Calculated properties

Compound & Space group & Case & expt. & Method & Remark & Result \\
\hline
HfIn2TeO8 & Cmmm & - & - & DFT-HSE06 & - & calculated minimum direct energy gap 3.06 eV; calculated E_gap with SO coupling 3.01 eV; calculated Eg^dir (with SOC) 3.07 eV \\
PbN3Br & Pnma & (010) face, 6.3 Å thick & - & r2SCAN+rVV10 & - & surface electron affinity (EA) 3.6 eV \\
GaInBa2O5 & Ima2 & mercury incorporated on the gallium sublattice, substitution level 1/4 & - & DFT-PBEsol & doubtful: the moment doesn't fit the electron count, so bands are partly filled on this k-mesh & total magnetic moment per cell 0.777 μB; max. atomic spin moment ms 0.082 μB \\
cubic Sc2O3 (100) with a fcc Rh (100) overlayer, fit 2 & - & - & - & r2SCAN+rVV10 & this method failed a lab check: work of separation & work of separation W_sep 1.51 J m-2 \\
Cu4PdNb & F-43m & - & - & DFT-r2SCAN & - & wavelength of the reflectance dip 490 nm; reflectance R(λ_dip) 50 % \\
InKFr2Cl6 & Fm-3m & - & - & HSE06+BSE & - & lowest direct exciton binding energy 1.316 eV; energy of the lowest optically active exciton 4.181 eV; energy at which optical absorption first reaches 10 per micrometre 4.040 eV; 589 nm reflectivity 8.029 %; refractive index n (λ = 589 nm) 1.791 \\
I41/amd Sn(110) on Pc Ag2ZnSiS4(010) & - & - & - & r2SCAN+rVV10 & - & minimum interfacial distance 2.71 Å; interfacial dipole -0.61 eV \\
CuZr2Hf & P4/mmm & neutral zirconium on the copper site, 32-site supercell & - & DFT-r2SCAN & - & average outward relaxation of the first-neighbor shell around the defect 0.055 Å; largest atomic shift in the host crystal 0.078 Å \\
NbIn3S6 & C2/m & - & - & r2SCAN+rVV10 & - & density 4.66 g/cm³; E_hull (compound itself excluded from the hull) 12 meV per atom; cohesive energy (E_coh) 4.22 eV per atom \\
Y3NiZn3Ge2 & P-62m & - & - & DFT-r2SCAN & - & Re εr at 633 nm wavelength 9.2; ε2 at 633 nm 18 \\
C14H10ClN3S2 & P21 & - & - & r2SCAN+rVV10 & - & S 3p orbital occupancy per atom 3.9; DOS-weighted average of E − E_VBM over occupied S 3p states -3.11 eV; Cl 3p orbital occupancy per atom 5.0; DOS-weighted average of E − E_VBM over occupied Cl 3p states -3.39 eV \\
Pd2CoMnGe8 & I4mm & - & - & DFT-PBEsol & not the ground state & V/N 16 Å^3/atom \\
1T-tin diselenide & - & temperature: 300 & thermal conductivity = 0.9 W/(m K) (single crystal, along c, 300 K, laser flash) & HSE06+D3 & - & HSE06 lattice thermal conductivity κ_lat in the c direction at 300 K from the phonon Boltzmann equation 2.11 W/(m·K) \\
Ba4N2ClI & R-3m & - & - & DFT-PBEsol & - & elastic stiffness coefficient c13 29.35 GPa; elastic stiffness coefficient c33 79.95 GPa; elastic stiffness coefficient c44 22.05 GPa; Poisson's ratio (Voigt–Reuss–Hill average) 0.307; longitudinal sound speed in the polycrystalline material 3.570 km/s; S-wave velocity of the polycrystalline material 1.885 km/s \\
Ir3RhCa2P4 & P-4m2 & - & - & DFT-r2SCAN & - & compression modulus 169 GPa \\
IrAcBa2O6 & C2/m & - & - & r2SCAN shifted to the HSE06 gap & - & calculated offset of the absorption onset above the band gap 0.15 eV; optical absorption edge at 10 μm⁻¹ (direct transitions only) 2.46 eV; coefficient of direct absorption for 589 nm light 1.5 per μm; photovoltaic efficiency limit of a 0.5 μm film from direct optical transitions 21.4 % \\
ZnSi3C2N2 & P-4m2 & - & - & DFT-r2SCAN & - & ΔHf -0.6 eV per atom \\
AgVAsO6 & C2/c & - & - & DFT-r2SCAN & - & mean force-constant self-term for Ag 158 N/m; mean force-constant self-term for V 395 N/m; mean force-constant self-term for As 485 N/m; mean force-constant self-term for O 241 N/m \\
Ta10SeS3 & P4mm & - & - & r2SCAN+rVV10 & - & Re εr at 633 nm wavelength -0.14; ε2 at 633 nm 21 \\
chromium(III) oxychloride (CrOCl) & - & ultrathin sheet, in-plane uniaxial ε = -1%, ⊥ shortest lattice translation & - & PBEsol+U & - & max. atomic spin moment ms 3.055 μB; strain energy per atom 1.322 meV per atom; σ2D (uniaxial, tensile positive) -1.900 N/m \\
Mn2PbRbI8 & P-3 & - & - & r2SCAN+U+rVV10 & - & electronic DOS at the Fermi energy 0.47 per eV per atom \\
RhLaSr3O6 & R-3c & - & - & DFT-r2SCAN & - & band gap pressure coefficient 11.7 meV/GPa; calculated band-gap deformation potential dE_g/d ln V -1.29 eV; calculated derivative of the smallest direct gap with respect to ln V -1.44 eV; bulk modulus −V(∂P/∂V) 109 GPa \\
Mo2ScO6 & P42/mnm & - & - & DFT-r2SCAN & - & density 5.34 g/cm³; E_hull (compound itself excluded from the hull) 57 meV per atom; cohesive energy (E_coh) 6.13 eV per atom; DOS(EF) 0.16 per eV per atom \\
Be5Fe & F-43m & +3% uniaxial strain along [001], other dimensions held & - & DFT (LDA) & - & magnetic moment per atom 0.2 Bohr magnetons per atom \\